Simulation summary

Calculations on GdAgTe2 (space group P-421m) with r2SCAN+rVV10 yield a calculated Eg^dir of 1.10 eV and a calculated electronic band gap Eg with SOC included of 1.10 eV. In the lab, In0.75Ga0.25As (alloy, F-43m) shows a band gap of 0.57 eV (13 K, photoluminescence). Calculations on luzonite-type In₀.₇₅Ga₀.₂₅As (space group P4̄3m, #215) with hybrid DFT (HSE06) yield a calculated Eg^dir of 0.58 eV, a calculated electronic band gap Eg with SOC included of 0.46 eV and a calculated direct band gap with SOC of 0.46 eV. With hybrid DFT (HSE06), we obtain for barium bisulfide (Ba(SH)₂) (space group P3̄m1, #164) a calculated Eg^dir of 4.66 eV and a calculated electronic band gap Eg with SOC included of 4.22 eV. Experiment gives FeNbO4 (alloy, Pbcn) a band gap of 2.08 eV (photoelectrochemical spectral response). With hybrid DFT (HSE06), we obtain for iron orthoniobate (FeNbO₄) (space group C2/m, #12) a calculated Eg^dir of 3.83 eV and a calculated electronic band gap Eg with SOC included of 3.67 eV. With hybrid DFT (HSE06), we obtain for ScNiLa₂Se₅ (space group Cmc2₁, #36) a calculated Eg^dir of 0.37 eV. Calculations on AgIn2AsSe2 (space group I-4m2) with hybrid DFT (HSE06) yield a calculated Eg^dir of 0.54 eV, a calculated electronic band gap Eg with SOC included of 0.45 eV, a calculated density of 5.57 g/cm3 and an E_hull (compound itself excluded from the hull) of 10 meV/atom. Calculations on YKAs₂O₇ (space group C2, #5) with hybrid DFT (HSE06) yield a calculated Eg^dir of 5.87 eV and a calculated electronic band gap Eg with SOC included of 5.85 eV. When Bi4O9B2 (P21/c) is measured, the band gap is 3.02 eV. With HSE06, corrected for spin-orbit coupling, we obtain for Bi₄O₉B₂ (space group P2₁/c, #14) a calculated Eg^dir of 3.63 eV. Calculations on ordered Cs₀.₅Li₀.₅PmS₂ (space group Cmcm, #63) with hybrid DFT (HSE06) (remark: 4f levels left out) yield a calculated Eg^dir of 2.73 eV. Calculations on CdC₇H₂O₆·3H₂O (space group P1, #1) with hybrid DFT (HSE06) yield a calculated Eg^dir of 4.47 eV and a calculated electronic band gap Eg with SOC included of 4.35 eV. With hybrid DFT (HSE06), we obtain for CoYS₃ (space group Pnma, #62) a calculated Eg^dir of 0.98 eV and a calculated electronic band gap Eg with SOC included of 0.98 eV. In the lab, Pb0.5Sr0.5TiO3 (alloy) shows an optical gap of 3.55 eV (film). With DFT (r2SCAN), we obtain for SrPbTi2O6 (space group Amm2) a calculated Eg^dir of 2.13 eV and a calculated electronic band gap Eg with SOC included of 2.11 eV. Calculations on C₁₁H₂₁AlO₆ (space group P1̄, #2) with hybrid DFT (HSE06) yield a calculated Eg^dir of 5.11 eV and a calculated electronic band gap Eg with SOC included of 5.11 eV. With hybrid DFT (HSE06), we obtain for ErS₂ (space group P2₁/c, #14) (remark: 4f levels left out) a calculated Eg^dir of 2.02 eV. With hybrid DFT (HSE06), we obtain for CaGa2GeN4 (space group I-42m) a calculated Eg^dir of 2.89 eV. Calculations on LaPbRbCl₆ (space group P3̄1c, #163) with hybrid DFT (HSE06) yield a calculated Eg^dir of 5.79 eV, a calculated electronic band gap Eg with SOC included of 4.82 eV and a calculated direct band gap with SOC of 4.86 eV.